AuRu2Ti3 (No. 123); r2SCAN; volume-specific absorption cross-section σ_abs/V of a small sphere in H₂O (400–700 nm) 9.4 μm²/μm³; volume-specific absorption cross-section σ_abs/V of a small sphere in H₂O (700–1350 nm) 4.3 μm²/μm³
In2AuPd (No. 123), (1 1 0) surface, 4.7-Å-thick slab; BEEF-vdW (remark: doubtful: it includes the strain energy of another functional's geometry); E_surf 0.42 J/m²
Zn4Ca (No. 139); r2SCAN; ε2 at 3 eV excluding the intraband (Drude) term 4.7; ε2 at 5 eV excluding the intraband (Drude) term 4.5
K3BrF6 (P21/c); r2SCAN; E above hull 46 meV per atom; energy of cohesion 3.09 eV/atom; calculated density 2.70 g cm⁻³
SiO2 (silica) (No. 5), (0 1 0) surface; r2SCAN; E_surf 2.26 J/m²; vs expt.: SiO2 (amorphous): mean surface energy = 0.259 J/m² (296 K, surface in air, HF solution calorimetry)
Y3PdSn3Ge2 (P-62m); r2SCAN; ρλ along the worst axis 30.2 ×10⁻¹⁶ Ω m²
triclinic potassium gadolinium molybdate, (0 0 1) surface, top layer K, then O; r2SCAN; outward displacement of the outermost K atoms relative to the slab centre -0.18 Å
CdI2-type SiS2 (P-3m1); r2SCAN+D4; ΔEf -0.65 eV/atom; vs expt.: SiS2 (Ibam): formation enthalpy = -250 kJ/mol (298 K, thermochemical tables)
Y2CoReCSi2 (Cm); r2SCAN; calculated density 7.133 g cm⁻³; average nearest-neighbour interatomic distance 2.201 Å; cell parameter a 10.80 Å; cell length b 4.005 Å; lattice parameter c 6.819 Å; angle between the a and c axes of the conventional cell 129.2 °
BiTmCl6 (No. 5); r2SCAN+rVV10; CBM effective mass 5.10 m₀
Hf3Rh5 (Pbam); r2SCAN; L* (CIELAB colour) 77; a* value 2; yellowness (b*) 4; CIELAB chroma C* 5
Cu2CdSiTe2S2 (Fmm2), Li on Cd's site, in the growth that favours it most; r2SCAN with HSE06 band edges; defect formation energy ΔHD,q (q = 0, EF = EV) 0.39 eV; defect formation energy ΔHD,q (q = -1, EF = EV) 0.44 eV
Al3InN4 (No. 160), (0001)-plane biaxial strain: +2.4%; TASK; computed energy band gap 2.46 eV
FrP2IO8 (C2/m); r2SCAN; CBM effective mass 1.10 m₀
LaKP2S6 (No. 14); r2SCAN; elastic stiffness C11 33.2 GPa; elastic stiffness C12 15.8 GPa; elastic stiffness C13 12.8 GPa; elastic stiffness C22 42.0 GPa; elastic stiffness C23 24.0 GPa; elastic stiffness C33 56.4 GPa
rhombohedral BaGeF6(11-20)/monoclinic Sc2Si2O7(010) junction; r2SCAN+rVV10; ideal work of separation (W_sep) 0.88 J/m²; shortest interfacial contact distance 2.22 Å; interface dipole 0.33 eV
In6Y11Si4 (No. 139); r2SCAN; elastic stiffness C11 135 GPa; elastic stiffness C12 45.1 GPa; elastic stiffness C13 36.6 GPa; elastic stiffness C33 124 GPa; elastic stiffness C44 40.7 GPa; elastic stiffness C66 50.8 GPa
Al2Ir3Zr (No. 123); r2SCAN; ε2 at 3 eV excluding the intraband (Drude) term 12; ε2 at 5 eV excluding the intraband (Drude) term 12
Fr2NaAcI6 (Fm-3m); r2SCAN+rVV10; splitting of the top two valence bands 0.00 eV
AsP (No. 225); G0W0@r2SCAN; τe at 2 eV (G₀W₀) 13.6 fs; G₀W₀ IMFP for 2 eV electrons 22.8 nm; G₀W₀ IMFP for 5 eV electrons 4.4 nm; G0W0 quasiparticle lifetime of holes 2 eV below the Fermi level 12.2 fs; G0W0 hole inelastic mean free path at 2 eV 17.2 nm
C8H4O4Zn (No. 14); r2SCAN+rVV10; elastic stiffness C46 0.9 GPa
Ni3Zr3As4 (No. 220); r2SCAN; Pugh ratio (K/G) 1.99; longitudinal sound velocity vL 5.68 km s⁻¹; shear-wave speed cs 3.12 km s⁻¹; mean sound speed 3.47 km s⁻¹; Debye characteristic temperature 410 K; κ_min 1.0 W/m-K
ZrAsO4 (No. 8); r2SCAN (remark: signs depend on the cell's orientation); piezoelectric coefficient d31 1.8 pC/N; piezoelectric coefficient d32 -1.6 pC/N; piezoelectric coefficient d33 0.2 pC/N; piezoelectric coefficient d35 4.8 pC/N
GaMn3C2 (No. 194); r2SCAN; Bader volume averaged over Mn sites 9.0 Å³; Bader volume averaged over Ga sites 16.6 Å³; Bader volume averaged over C sites 9.6 Å³
Nb2Co2InSb (I-42d); HSE06 + SOC; 600 K intrinsic carrier concentration 1.3e+16 cm⁻³; 900 K intrinsic carrier concentration 5.6e+17 cm⁻³
a-Si27As19Te31Se23; r2SCAN+rVV10 (remark: a learned potential made the glass); mass density (ρ) 4.142 g cm⁻³; elastic modulus (E) 18.337 GPa; average coordination number 2.733; mean bond length 2.450 Å; formation energy per atom (E_form) -0.094 eV/atom
BaAg2As2 (I4/mmm), (001) surface, ending in half a plane of Ba over As; r2SCAN; work function φ 2.29 eV
Zn3Mo2Sc4C3 (No. 15); r2SCAN; nearest-neighbour Mo–C distance 2.03 Å; nearest-neighbour Sc–C distance 2.27 Å; shortest Zn–Zn distance 2.50 Å
ZrNi2Si (No. 63); r2SCAN; cell volume per atom 13.7 Å³/atom
SnRhNiMg (No. 216); r2SCAN; ε2 at 3 eV excluding the intraband (Drude) term 9.9; ε2 at 5 eV excluding the intraband (Drude) term 7.9
VK2S3 (No. 2); r2SCAN+rVV10; electron effective mass at 21° from [10−1] 1.8 m₀; electron effective mass me* (18° off the b-axis) 4.6 m₀; electron effective mass at 27° from [1−11] 11 m₀
orthorhombic BaSiO3(001)/rosiaite-type PbSb2O6(11-20) junction; r2SCAN+rVV10 with HSE06 band edges; VBO (BaSiO3 relative to PbSb2O6) -1.43 eV; CBO (BaSiO3 relative to PbSb2O6) 1.81 eV